Computed values

HSE run on Fe7Al2 (P-3m1), at 9 GPa finished: volume per atom = 12 Å3/atom
r²SCAN+U run on Fe3O2F4 (Pm) finished: volume per atom = 11 Å3/atom
r²SCAN+rVV10 run on SrNbO4 (P-1), (110) surface finished: surface electron affinity (semilocal DFT) = 2.53 eV, surface ionization energy (IE) calculated with a semilocal XC functional = 6.03 eV
r²SCAN run on Ho2O3 (P-3m1) finished: bulk elastic modulus = 161 GPa; vs measured: Ho2O3 (Ia-3): bulk modulus 155 GPa (powder, equation of state)
r²SCAN run on ScFePt6 (P4/mmm) finished: principal component of the electric field gradient at the scandium site = 0.00 ×10²¹ V/m², principal component of the electric field gradient at the iron site = 0.30 ×10²¹ V/m², EFG asymmetry parameter η at the Fe site = 0.00
HSE06+BSE run on LuAlO3 (R3m) (remark: doubtful) finished: lowest direct exciton binding energy = 0.588 eV
r²SCAN run on TiMoSi3C5 (P3m1), ε_biax = +2% in the (0001) plane finished: perpendicular strain ε_⊥ along the (0001) normal = -1.006 %
PBEsol+DMFT run on Li3VTe4 (P-43m) finished: long-time d-shell moment in the paramagnet (maximum over sites) = 0.000 μB, largest instantaneous d-electron local moment = 1.780 μB